First-principles data

* CaCu6Ga6 (Immm, #71): r2SCAN shear modulus 62.4 GPa, Young's modulus 157 GPa, Poisson ratio 0.26, density 7.46 g/cm³, hydrostatic bulk modulus 110 GPa, universal anisotropy index 0.14
* V2Si4O11 (P-1): r2SCAN+U shear modulus 53 GPa, Young's modulus 135 GPa
* molybdenum hemicarbide (Mo2C) (R-3m, #166): r2SCAN shear modulus 115 GPa, Young's modulus 305 GPa, Poisson ratio 0.32, density 9.13 g/cm³, hydrostatic bulk modulus 287 GPa, universal anisotropy index 0.58; vs experiment: Mo2C (Pbcn): shear modulus = 139 GPa (ultrasonic pulse-echo), Poisson's ratio = 0.264 (ultrasonic pulse-echo); Mo2C (hexagonal close-packed, P63/mmc): density = 9.18 g/cm³; Mo2C (phase not stated): bulk modulus = 307 GPa; Mo2C (β, hexagonal, P63/mmc): Young's modulus = 540 GPa
* AlFe8Sc3 (P3m1, #156): r2SCAN shear modulus 62 GPa, Young's modulus 159 GPa
* NiP2Ta (Pnma, #62): r2SCAN shear modulus 110 GPa, Young's modulus 277 GPa, Poisson ratio 0.26, density 9.18 g/cm³, hydrostatic bulk modulus 193 GPa, universal anisotropy index 0.23
* Ca2FeO6Ta (P21/m, #11): r2SCAN+U shear modulus 94.5 GPa, Young's modulus 240 GPa, Poisson ratio 0.27, density 5.84 g/cm³, hydrostatic bulk modulus 173 GPa, universal anisotropy index 0.08
* CrGaSe8V3 (R3m, #160): r2SCAN shear modulus 34.7 GPa, Young's modulus 87.4 GPa, Poisson ratio 0.26, density 5.43 g/cm³, hydrostatic bulk modulus 60.6 GPa, universal anisotropy index 0.32
* barium monosilicide (BaSi) (Cmcm, #63): r2SCAN shear modulus 21 GPa, Young's modulus 53 GPa
* AgMg15 (P-6m2, #187): r2SCAN shear modulus 24.2 GPa, Young's modulus 61.0 GPa, Poisson ratio 0.26, density 2.24 g/cm³, hydrostatic bulk modulus 42.2 GPa, universal anisotropy index 0.04
* BaIrSiSr (R3m, #160): r2SCAN+rVV10 shear modulus 8.4 GPa, Young's modulus 23.0 GPa, Poisson ratio 0.37, density 5.64 g/cm³, hydrostatic bulk modulus 28.2 GPa, universal anisotropy index 9.5
* Ru4YZr (F-43m, #216): r2SCAN shear modulus 53.2 GPa, Young's modulus 147 GPa, Poisson ratio 0.38, density 9.54 g/cm³, hydrostatic bulk modulus 205 GPa, universal anisotropy index 0.24
* SnAs3 (R-3m): r2SCAN shear modulus 24.6 GPa, Young's modulus 62.2 GPa, Poisson ratio 0.26, density 5.84 g/cm³, hydrostatic bulk modulus 39.7 GPa, universal anisotropy index 1.6
* rock-salt scandium monoarsenide: PBEsol shear modulus 57 GPa, Young's modulus 143 GPa
* AsMnRh (P-62m, #189): r2SCAN shear modulus 52.4 GPa, Young's modulus 140 GPa, Poisson ratio 0.34, density 8.58 g/cm³, hydrostatic bulk modulus 146 GPa, universal anisotropy index 0.03; vs experiment: bulk modulus = 117.2 GPa (high-pressure X-ray diffraction)
* AsBrCa2 (R-3m, #166): r2SCAN+rVV10 shear modulus 23 GPa, Young's modulus 58 GPa
* Ba2Pd(PO4)2 (C2/m): r2SCAN shear modulus 25.2 GPa, Young's modulus 67.2 GPa, Poisson ratio 0.33, density 4.46 g/cm³, hydrostatic bulk modulus 65.0 GPa, universal anisotropy index 2.0